First-principles data

H (hydrogen) [Pa-3] by r2SCAN+rVV10 (remark: At 298 K the displacement of H is too large for harmonic theory to hold) -> phonon free energy at 50 K 161 meV per atom, phonon free energy at 100 K 158 meV per atom, phonon free energy at 200 K 143 meV per atom, phonon free energy at 298 K 118 meV per atom, phonon free energy at 600 K 6 meV per atom, phonon free energy at 1000 K -192 meV per atom
LaY2Ga6 [P6/mmm] by r2SCAN -> closest Ga–Ga contact distance 2.40 Å, shortest Y–Ga distance 3.23 Å, shortest La–Ga distance 3.25 Å
LaMnSi2 [Cmcm], single phosphorus impurity atom by r2SCAN (remark: it replaces Si; with a chemical potential of -0.33 eV for the replaced atom) -> enthalpy of solution from the pure element -1.04 eV
CrPSe3 [P2_1/m] by r2SCAN+rVV10 -> site-projected magnetic moment of Cr 2.86 μ_B [observed: CrPSe3 (C2/m): ordered moment 3.2 μB (for Cr, 25 K, neutron powder diffraction)]
Na4SnO4 (sodium orthostannate) [P-1] by r2SCAN shifted to the HSE06 gap -> absorption threshold for vertical transitions at α = 1 μm⁻¹ 3.80 eV, calculated absorption threshold measured from the band-gap energy 0.03 eV, absorption threshold for vertical transitions at α = 10 μm⁻¹ 4.22 eV, 589 nm absorption coefficient due to k-conserving transitions 0.00 per μm, limiting efficiency of a 0.5-micrometre-thick solar cell based on the direct absorption spectrum 0.3 %
Cr2Rh9Pd [P4/mmm] by r2SCAN -> chromium electric field gradient (Vzz) -0.50 ×10²¹ V/m², electric field gradient asymmetry η at the chromium nucleus 0.00, magnitude of the Cr quadrupole coupling constant 1.81 MHz, highest NQR transition frequency for Cr 0.905 MHz
RbPdF5 [Imma] by r2SCAN -> mh* (∥ b) 3.2 m_e, hole effective mass along [001] 3.2 m_e
YNbN2 [P6_3/mmc] by HSE06 -> calculated minimum direct band gap 0.76 eV
Na3CoO2 [P42/mnm] by LDA -> largest local magnetic moment (spin contribution) 1.742 μ_B
Gd3Mg3AuTl2 [P-62m] by r2SCAN -> DOS at the Fermi level (SOC included) 0.49 per eV per atom
SmRh(111) (Pm-3m) with a Sn(110) (I4_1/amd) overlayer by r2SCAN+rVV10 -> separation work 2.95 J m⁻², minimum atom–atom distance between film and substrate 2.62 Å, Φ(Sn) − Φ(SmRh) 0.679 eV
Li2PdCl5 [Cmcm] by r2SCAN+rVV10 -> palladium 4d density of states at the Fermi energy per eV per palladium atom 0.25, chlorine 3p density of states at the Fermi energy per eV per chlorine atom 0.058